Crystal; Space group; System; Method; Remark; Average volume per atom [Å³ per atom]; experiment
Zr3AsSe2; P-6m2; -; DFT-r2SCAN; -; 20.3; -
Cs4K2SbP; P-6m2; uniaxially strained by +1% along [0001]; DFT-HSE06; -; 47.3; -
Cu2Au2In5Sn3; Fmm2; -; DFT-HSE06; -; 23.0; -
Li2RuIrNi2Ga2; P-4m2; (2+2) SL; DFT-r2SCAN; -; 12.1; -
Sn3Bi2Se6; P-31m; -; DFT-r2SCAN; -; 29.7; -
Ti6NiTe2; P-62m; -; DFT-r2SCAN; -; 17.4; -
La2NiPt3Ga4; P-4m2; -; DFT-r2SCAN; -; 19.1; -
MgS; F-43m; -; LAK; -; 22.7; MgS (Fm-3m): volume 17.61 Å³/atom (diffraction)
LaCuTa2O7Br; P4/mmm; -; r²SCAN+U; -; 14.8; -
MgCdS2; P-4m2; (001)-plane biaxial strain: -1.2%; PBEsol+D3(BJ); -; 23.1; -
SrCaMgP2; Cmc2_1; -; r²SCAN+rVV10; -; 24.6; -
LaCu4P2; R-3m; -; DFT-r2SCAN; -; 15.3; -
Ba2CeCdS5; Cmc2_1; -; r²SCAN+rVV10; -; 26.7; -
cyclohexasulfur (S); -; -; BLYP; it relaxed far from the starting structure; 160.1; volume 24.10 Å³/atom (diffraction)
NbAsO5; P4/nmm; -; DFT-r2SCAN; -; 13.0; -
Sr8AsP3I4; R-3m; -; r²SCAN+rVV10; -; 34.5; -